Calculations on LaMnCuGe₂ (P4/nmm, No. 129) with r²SCAN yield a density of 7.06 g/cc, an energy relative to competing phases of 9 meV per atom, a cohesive energy of the solid of 4.38 eV atom⁻¹ and an electronic density of states at the Fermi level N(E_F) of 0.42 per eV per atom.
With GW (G₀W₀@PBE), we obtain for tetragonal barium dioxide a computed E_gap of 3.95 eV.
Calculations on iron orthovanadate-IV with r2SCAN+U yield an enthalpy of formation of -2.04 eV atom⁻¹. Experimentally, FeVO4 (P-1) has a formation enthalpy of -277.72 kcal/mol (298 K).
With PBE, we obtain for NaClO₄ (sodium perchlorate) (C222₁, No. 20) a V/N of 15.4 Å³ per atom. In the lab, NaClO4 (Cmcm) shows a volume of 13.58 Å³/atom (diffraction).
Calculations on rock-salt NaCl (Fm3̄m, No. 225) ((001) biaxial strain, ε = +0.75%) with PBEsol (remark: doubtful) yield a lowest zone-center optical phonon frequency (negative if imaginary) of 160.1 cm-1.
Calculations on MoTiN₂ (R3m, No. 160) (constrained to the HfTiN₂ lattice) with PBEsol yield a basal-plane ρλ of 12.41 10⁻¹⁶ Ω m² and a ρ × λ parallel to the c axis of 17.56 10⁻¹⁶ Ω m².
With r²SCAN, we obtain for Li2CrH4 (Imma) a density of 1.88 g/cc, a cohesive energy of the solid of 2.54 eV atom⁻¹ and an electronic density of states at the Fermi level N(E_F) of 0.14 per eV per atom.
With r2SCAN+rVV10, we obtain for orthorhombic silicon(IV) sulfide (under uniaxial strain of +3.6% in the [100] direction, other dimensions fixed) a strain energy per atom of 1.066 meV per atom and a uniaxial stress σ (positive in tension) of 0.438 GPa.
With r2SCAN+rVV10, we obtain for CsCuS₂ (Cmcm, No. 63) a density of 3.47 g/cc, an energy relative to competing phases of 103 meV per atom and a cohesive energy of the solid of 3.45 eV atom⁻¹.
Calculations on a (112̄0) slab of CdZn₂Se₃ (P3m1, No. 156) (4.2 Å slab) with HSE06@PBE yield a computed direct gap E_g,dir of 3.053 eV.
Calculations on BaMg2Sb2 (P-3m1) (on the lattice of BaMg2Bi2) with PBEsol yield an average electron effective mass of 0.32 mₑ.
Calculations on rock-salt scandium monoantimonide ((110) biaxial strain, ε = -1%) with MACE-MPA-0 (machine-learned potential) yield a lowest zone-center optical phonon frequency (negative if imaginary) of 196.7 cm-1.
With PBE+D3(BJ), we obtain for a sheet of WMoSe4 (Pmma) (4 layers) a cleavage energy E_cl of 0.60 J/m².
Calculations on PbTe (lead monotelluride) (R3̄m, No. 166) (temperature: 600, bands: hse06) with Boltzmann transport at a constant relaxation time (r2SCAN's bands fitted to HSE06's, with spin-orbit coupling) yield an undoped Seebeck coefficient at 600 K of -51 uV/K.
Calculations on KCoFeS2 (I-4m2) with r²SCAN yield a density of 3.87 g/cc, an energy relative to competing phases of 57 meV per atom, a cohesive energy of the solid of 4.01 eV atom⁻¹ and an electronic density of states at the Fermi level N(E_F) of 0.43 per eV per atom.
With r2SCAN+U, we obtain for TlFe3TiO7 (P312) a maximum local magnetic moment of 3.94 Bohr magnetons, a magnetisation μ_0M of 0.00 T and an E(lowest non-FM order) − E(FM) of -237.6 meV per magnetic atom.
Calculations on La₃HfSb₅ (P6₃/mcm, No. 193) with a learned potential, Reuss's bound at 300 K, on a structure that the potential relaxed and DFT didn't yield a K_R (300 K, MLIP) of 68.5 GPa.
Calculations on MnGeO₄ (Cmmm, No. 65) with derived from a Pourbaix diagram (r2SCAN+U, with tabulated energies of ions and oxides) yield a max. ΔG_pbx per Mn atom (pH 0, 1.23 to 1.8 V) of 0.74 eV.
Calculations on MoNb₄C₂N₃ (R3̄m, No. 166) (under 5 GPa pressure) with vdW-DF-cx (remark: doubtful: the k-mesh, or the interpolation on it, may be too coarse) yield a density of states within about 0.2 eV of the Fermi energy of 0.493 states/eV per atom.
Calculations on alpha-lithium aluminium oxide ((112̄0) biaxial strain, ε = +0.8%) with rigid-ion Morse (force field) yield a strain energy per atom of 1.149 meV per atom and a mean in-plane stress σ_∥ (positive = tensile) of 2.855 GPa.
Calculations on Tl₂SeO₃ (thallous selenite) (Cmc2₁, No. 36) with r²SCAN yield a net spin moment of 0.00 μ_B/atom.
With PBE, we obtain for RbNbN2 (P41212) an enthalpy of formation of -0.80 eV atom⁻¹.
Calculations on Cu₃AsS₃ (R3c, No. 161) with r²SCAN yield a K_0 of 48 GPa.
With r2SCAN+rVV10, we obtain for Nb₂CI₂ (P3̄m1, No. 164) a net spin moment of 0.00 μ_B/atom.